compound, symmetry, system, theory, result, experiment
antiperovskite Sr3SnO, -, -, r2SCAN meta-GGA, mean linear thermal expansion coefficient at 300 K 14.85 10⁻⁶/K; mean Grüneisen parameter at 300 K 1.511; heat capacity at constant pressure at 300 K 120.95 J/(mol K); entropy at 298.15 K 194.40 J/(mol K), -
tetragonal Cr5Sb4, No. 87, -, r2SCAN meta-GGA, energy above hull 124 meV/atom; cohesive energy 3.08 eV/atom; states at Fermi level 0.50 per eV per atom; unenhanced Sommerfeld coefficient 10.62 mJ/(mol K²); density 6.61 g/cm³; formation energy with spin-orbit coupling -0.008 eV/atom, -
monoclinic HfTaTe4, No. 12, -, r²SCAN+rVV10, energy above hull 45 meV/atom; cohesive energy 4.83 eV/atom; states at Fermi level 0.45 per eV per atom; unenhanced Sommerfeld coefficient 6.36 mJ/(mol K²); density 8.35 g/cm³; formation energy with spin-orbit coupling -0.656 eV/atom, -
orthorhombic Rh5PdPt6, No. 71, -, r2SCAN meta-GGA, energy above hull 12 meV/atom; cohesive energy 5.47 eV/atom; states at Fermi level 1.51 per eV per atom; unenhanced Sommerfeld coefficient 42.6 mJ/(mol K²); density 16.87 g/cm³; formation energy with spin-orbit coupling -0.026 eV/atom, -
3R-CuAlO2, -, -, r2SCAN meta-GGA, mean linear thermal expansion coefficient at 300 K 5.961 10⁻⁶/K; mean Grüneisen parameter at 300 K 1.112; heat capacity at constant pressure at 300 K 70.28 J/(mol K); entropy at 298.15 K 63.72 J/(mol K), "linear thermal expansion coefficient = 11.2 10⁻⁶/K (delafossite, along a, 298 to 1273 K), standard entropy = 67 J/(mol K) (298 K)"
Ca2NBr, R-3m, -, r2SCAN meta-GGA, isochoric heat capacity (50 K) 20.4 J/(mol K); isochoric heat capacity (100 K) 51.2 J/(mol K); isochoric heat capacity (200 K) 79.6 J/(mol K); isochoric heat capacity (298 K) 89.6 J/(mol K); isochoric heat capacity (600 K) 96.8 J/(mol K); isochoric heat capacity (1000 K) 98.8 J/(mol K), -
ZrTiC, C2/m, -, PBEsol+DMFT, electronic heat capacity coefficient γ 5.082 mJ/(mol K²), -
TaB, Cmcm, -, "r²SCAN, harmonic, at constant volume", harmonic heat capacity at 298 K by r2SCAN 37.0 J/(mol K), heat capacity = 47.34 J/(mol K) (CrB type)
paraelectric SbSI, -, -, r²SCAN+rVV10, vibrational entropy (50 K) 25.8 J/(mol K); vibrational entropy (100 K) 56.4 J/(mol K); vibrational entropy (200 K) 99.0 J/(mol K); vibrational entropy (298 K) 126.9 J/(mol K); vibrational entropy (600 K) 177.9 J/(mol K); vibrational entropy (1000 K) 215.7 J/(mol K), -
tetragonal WNbO4, No. 109, on the lattice of WVO4, PBEsol+DMFT, electronic heat capacity coefficient γ 4.644 mJ/(mol K²), -
tetragonal SmScGe, No. 139, -, r2SCAN meta-GGA, energy above hull 0.0 meV/atom; states at Fermi level 0.51 per eV per atom; unenhanced Sommerfeld coefficient 3.60 mJ/(mol K²); density 6.15 g/cm³; net moment without 4f moments 0.97 μB per formula unit, -
orthorhombic Sc5As2S, No. 62, -, r2SCAN meta-GGA, energy above hull 8 meV/atom; cohesive energy 4.96 eV/atom; states at Fermi level 0.62 per eV per atom; unenhanced Sommerfeld coefficient 11.76 mJ/(mol K²); density 4.46 g/cm³, -
BaN2, I4/mmm, -, PET-OMAD-S (machine-learned potential), entropy at 298.15 K 83.79 J/(mol K), -
orthorhombic CuSbSe, No. 62, -, "r²SCAN, harmonic", ratio of the lowest phonon gap's upper edge to its lower (1 if there is no gap) by r2SCAN 1.11; zero-point energy by r2SCAN 24.1 meV per atom; vibrational entropy at 298 K by r2SCAN 121.8 J/(mol K), -
tetragonal TaIrNiZn, No. 119, -, PBEsol+DMFT, electronic heat capacity coefficient γ 1.984 mJ/(mol K²), -
VNi2Al3, P4/mmm, -, PBEsol+DMFT, electronic heat capacity coefficient γ 6.816 mJ/(mol K²), -
MnRuGe4, I4/mcm, -, r2SCAN meta-GGA, energy above hull 59 meV/atom; cohesive energy 4.30 eV/atom; states at Fermi level 0.09 per eV per atom; unenhanced Sommerfeld coefficient 1.20 mJ/(mol K²); density 7.67 g/cm³, -
triclinic Y3Ni2Rh4, No. 2, -, r2SCAN meta-GGA, energy above hull 12 meV/atom; cohesive energy 5.49 eV/atom; states at Fermi level 0.72 per eV per atom; unenhanced Sommerfeld coefficient 15.21 mJ/(mol K²); density 8.78 g/cm³, -
trigonal SrRuIrO6, No. 149, -, r2SCAN meta-GGA, isochoric heat capacity (50 K) 32.4 J/(mol K); isochoric heat capacity (100 K) 72.0 J/(mol K); isochoric heat capacity (200 K) 135.0 J/(mol K); isochoric heat capacity (298 K) 171.0 J/(mol K); isochoric heat capacity (600 K) 207.9 J/(mol K); isochoric heat capacity (1000 K) 218.7 J/(mol K), -
Sc5Ge4, Pnma, -, r2SCAN meta-GGA, vibrational entropy (50 K) 19.8 J/(mol K); vibrational entropy (100 K) 83.7 J/(mol K); vibrational entropy (200 K) 200.7 J/(mol K); vibrational entropy (298 K) 281.7 J/(mol K); vibrational entropy (600 K) 433.8 J/(mol K); vibrational entropy (1000 K) 547.2 J/(mol K), -
orthorhombic La2Pd2Pt6Sb, No. 38, -, r2SCAN meta-GGA, energy above hull 22 meV/atom; cohesive energy 5.65 eV/atom; states at Fermi level 0.45 per eV per atom; unenhanced Sommerfeld coefficient 11.7 mJ/(mol K²); density 13.52 g/cm³; formation energy with spin-orbit coupling -0.825 eV/atom, -
cubic Sc12Co6Pd, No. 204, -, r2SCAN meta-GGA, energy above hull 86 meV/atom; cohesive energy 4.46 eV/atom; states at Fermi level 0.77 per eV per atom; unenhanced Sommerfeld coefficient 34.8 mJ/(mol K²); density 4.70 g/cm³, -
marcasite-type RuSb2, -, -, r2SCAN meta-GGA, volume at 300 K 21.66 Å³/atom; density at 300 K 8.81 g/cm³; static bulk modulus 124 GPa; bulk modulus at 0 K 122 GPa; bulk modulus at 300 K 120 GPa; heat capacity at constant pressure at 300 K 71.7 J/(mol K), "volume = 21.05 Å³/atom (diffraction), density = 9.063 g/cm³ (loellingite, 298 K)"
orthorhombic MnNb2O6, No. 60, -, r²SCAN+U, isochoric heat capacity (50 K) 19.8 J/(mol K); isochoric heat capacity (100 K) 67.5 J/(mol K); isochoric heat capacity (200 K) 135.0 J/(mol K); isochoric heat capacity (298 K) 170.1 J/(mol K); isochoric heat capacity (600 K) 207.0 J/(mol K); isochoric heat capacity (1000 K) 217.8 J/(mol K), -